Calculated properties

[HSE06 + SOC] CaCuP [P6_3/mmc, no. 194]: hole effective mass along the heaviest direction = 0.81 m_e, m*_DOS,h = 0.33 m_e, NV (300 K) = 4.7e+18 per cm³ [experimental value: CaCuP (P63/mmc): hole mass 0.44 m_e (film)]